When Mn₆Ge₂P in No. 189 (in the ferromagnetic phase) is calculated with AM05, the DOS within ~0.2 eV of E_F is 0.865 states/eV per atom, the spin polarization near the Fermi level is 64.13 % and the maximum site-projected spin moment is 2.629 μB.

When AgBa₄As in No. 10 is calculated with LDA, the DOS within ~0.2 eV of E_F is 1.078 states/eV per atom.

When Ca3CuAl3Si2 in P-62m is calculated with WC, the DOS within ~0.2 eV of E_F is 0.258 states/eV per atom.

We ran GGA-PBEsol on Al₄Pd₅Zn in No. 123 and found that its DOS within ~0.2 eV of E_F is 0.330 states/eV per atom.

When PtVSe₂Te₂ in No. 156 is calculated with PBEsol+SOC, the DOS within ~0.2 eV of E_F is 0.541 states/eV per atom, the maximum site-projected spin moment is 1.578 μB and the maximum absolute m_orb over all atomic sites is 0.039 μB.

When MoZr₂TiN₄ in No. 156 (with the lattice vectors of TiNb₂MoN₄) is calculated with HSE, the DOS within ~0.2 eV of E_F is 0.179 states/eV per atom, the spin polarization near the Fermi level is -16.91 % and the maximum site-projected spin moment is 0.473 μB.

We ran rMS-RPBEl on Pd2AgZn in P4/mmm and found that its DOS within ~0.2 eV of E_F is 0.245 states/eV per atom.

When NiCoTi₂Si₂(010) surface in No. 26 (13.8 Å thick film) is calculated with GGA-PBEsol, the DOS within ~0.2 eV of E_F is 0.824 states/eV per atom.

We ran r²SCAN on Pt₂La₃Ge₄(010) surface in No. 12 (8.7 Å thick film) and found that its DOS within ~0.2 eV of E_F is 0.722 states/eV per atom.

We ran MS2 on SnC in P-4m2 and found that its DOS within ~0.2 eV of E_F is 0.344 states/eV per atom.

We ran BEEF-vdW on MoIr3 in P63/mmc and found that its DOS within ~0.2 eV of E_F is 0.650 states/eV per atom.

When WC-type NbN (under 7.5 GPa pressure) is calculated with LDA, the DOS within ~0.2 eV of E_F is 0.128 states/eV per atom.

When FePd6Cu in P4/mmm is calculated with GGA-PBEsol, the DOS within ~0.2 eV of E_F is 1.028 states/eV per atom, the spin polarization near the Fermi level is -20.77 %, the maximum site-projected spin moment is 3.205 μB, the MAE (positive for easy axis) is -0.009 meV per atom, the K_u is -0.102 MJ/m³ and the orbital moment of the most magnetic element is 0.071 μB.

When a (110)-cut slab of RhMnTe (around 11 Å in thickness, indices relative to the ordered structure's axes, outermost Mn exchanged for Fe) is calculated with GGA-PBEsol, the DOS within ~0.2 eV of E_F is 0.745 states/eV per atom, the spin polarization near the Fermi level is 3.58 % and the maximum site-projected spin moment is 3.845 μB.

In experiments on Al (Fm-3m), the plasma energy is 12.5 eV (298 K, intraband Drude strength, optical) and the product of resistivity and mean free path is 7.6 10⁻¹⁶ Ω m² (single crystal, by Fuchs' model, residual resistivity against thickness). We ran TM on face-centered cubic Al and found that its DOS within ~0.2 eV of E_F is 0.376 states/eV per atom, its mean magnitude of the group velocity on the Fermi surface is 14.57 10⁵ m/s, its polarization-averaged intraband plasma energy is 12.20 eV and its direction-averaged ρλ is 5.129 10⁻¹⁶ Ω m².

We ran HSE on Mo₃Ti₅ in No. 123 and found that its DOS within ~0.2 eV of E_F is 1.054 states/eV per atom.

When Hf3Sn in P63/mmc is calculated with LDA, the DOS within ~0.2 eV of E_F is 0.728 states/eV per atom.

When AlPdIrZr(110) surface in No. 216 (6.7 Å thick film) is calculated with GGA-PBEsol, the DOS within ~0.2 eV of E_F is 0.570 states/eV per atom.

We ran r²SCAN on KFe2S2 in I4/mmm and found that its DOS within ~0.2 eV of E_F is 0.350 states/eV per atom.

We ran HSE12s+SOC on In₂Cu₂Co₂TiZr in No. 115 ((110) biaxial strain, ε = -1.6%) and found that its DOS within ~0.2 eV of E_F is 0.411 states/eV per atom, its E_strained − E_unstrained is 4.061 meV per atom and its average in-plane stress (tensile positive) is -2.555 GPa.

We ran r²SCAN on NiRuSc₂ in No. 225 and found that its DOS within ~0.2 eV of E_F is 0.405 states/eV per atom, its mean magnitude of the group velocity on the Fermi surface is 4.548 10⁵ m/s, its polarization-averaged intraband plasma energy is 4.125 eV and its direction-averaged ρλ is 15.66 10⁻¹⁶ Ω m².

We ran r²SCAN+rVV10 on Au₂CuAg₂ in No. 107 (remark: doubtful) and found that its DOS within ~0.2 eV of E_F is 0.245 states/eV per atom.

We ran r²SCAN+rVV10 on InAgAu₂ in No. 12 and found that its DOS within ~0.2 eV of E_F is 0.294 states/eV per atom and its mean magnitude of the group velocity on the Fermi surface is 12.03 10⁵ m/s.

When InBSb₂ in No. 156 is calculated with HSE, the DOS within ~0.2 eV of E_F is 0.266 states/eV per atom.